With PBEsol, we obtain for tetragonal GdBi2O4Cl in P4/mmm, #123 (-2% (001) biaxial strain) (remark: without LO-TO splitting) an ω_max(Γ) of 544 cm-1.
Calculations on zinc-blende HgSe with MS2 (remark: without LO-TO splitting) yield an ω_max(Γ) of 113 cm-1. In experiments on it, the highest zone-centre phonon is 133 cm⁻¹ (90 K, Raman scattering).
Calculations on rhombohedral Hg5Se2Te3 in R3m, #160 with PBEsol (remark: without LO-TO splitting) yield an ω_max(Γ) of 165 cm-1.
Calculations on rhombohedral ScVO3 in R-3, #148 with r2SCAN+U (remark: without LO-TO splitting) yield an ω_max(Γ) of 671 cm-1.
Calculations on trigonal Zr2Ni4GaSb in P-3m1, #164 with MACE-MPA-0 (machine-learned potential) (remark: without LO-TO splitting) yield an ω_max(Γ) of 228 cm-1.
With MACE-MPA-0 (machine-learned potential), we obtain for monoclinic Co4PdFe in Cm, #8 (remark: without LO-TO splitting) an ω_max(Γ) of 226 cm-1.
With PET-OMat-S (machine-learned potential), we obtain for Ge6SSe4Te in P3m1 (remark: without LO-TO splitting) an ω_max(Γ) of 246 cm-1.
With PET-OMat-S (machine-learned potential), we obtain for orthorhombic SnTiVN4 in Cmc2_1, #36 (remark: without LO-TO splitting) an ω_max(Γ) of 658 cm-1.
With r2SCAN, we obtain for triclinic MnAl2SeS3 in P1, #1 (remark: without LO-TO splitting) an ω_max(Γ) of 436 cm-1.
With r2SCAN+rVV10, we obtain for Cu2CrSe4 in P-42m (remark: without LO-TO splitting) an ω_max(Γ) of 378 cm-1.
With r2SCAN, we obtain for rhombohedral BaSr3Ca2Mo2O12 in R3m, #160 (remark: has imaginary modes; without LO-TO splitting) an ω_max(Γ) of 842 cm-1.
With r2SCAN, we obtain for tetragonal Ti4CoBi2 in I4/mcm, #140 (remark: without LO-TO splitting) an ω_max(Γ) of 346 cm-1.
Calculations on trigonal BaCa2Te3 in P-3m1, #164 with r2SCAN+rVV10 (remark: without LO-TO splitting) yield an ω_max(Γ) of 214 cm-1.
With r2SCAN+U+rVV10, we obtain for monoclinic RbNaFe2Br8 in C2/m, #12 (remark: has imaginary modes; without LO-TO splitting) an ω_max(Γ) of 312 cm-1.
Calculations on monoclinic BiSb3Se6 in P2_1/m, #11 with r2SCAN+rVV10 (remark: without LO-TO splitting) yield an ω_max(Γ) of 213 cm-1.
Calculations on Pd5Al3 in Cmmm with EAM (force field) (remark: doubtful: it relaxed to a cell whose proportions differ from the given one's by over 8%; without LO-TO splitting) yield an ω_max(Γ) of 289 cm-1.
Calculations on tetragonal Ca2PdInN in P4/mmm, #123 with PBEsol (remark: without LO-TO splitting) yield an ω_max(Γ) of 523 cm-1.
With r2SCAN+rVV10, we obtain for monoclinic Cd2MnI5Cl in Cm, #8 (-1.5% [100] uniaxial strain) (remark: without LO-TO splitting) an ω_max(Γ) of 204 cm-1.
With r2SCAN, we obtain for L12 TiIr3 (pressure: 20 GPa) (remark: without LO-TO splitting) an ω_max(Γ) of 246 cm-1.
Calculations on InAl5P5Sb in Cm with MACE-MPA-0 (machine-learned potential) (remark: without LO-TO splitting) yield an ω_max(Γ) of 435 cm-1.
With r2SCAN, we obtain for tetragonal SrLiZn in P4/nmm, #129 (lattice parameters set to SrMgZn values) (remark: without LO-TO splitting) an ω_max(Γ) of 281 cm-1.
With r2SCAN, we obtain for Cr4Al11 in P-1 (remark: has imaginary modes; without LO-TO splitting) an ω_max(Γ) of 417 cm-1.
With PBEsol, we obtain for Hg3ZnSe4 in R3m (+1% biaxial strain in the (11-20) plane) (remark: without LO-TO splitting) an ω_max(Γ) of 209 cm-1.
Calculations on hexagonal Ga2TeS in P6_3mc, #186 with HSE06+D3 (remark: without LO-TO splitting) yield an ω_max(Γ) of 317 cm-1.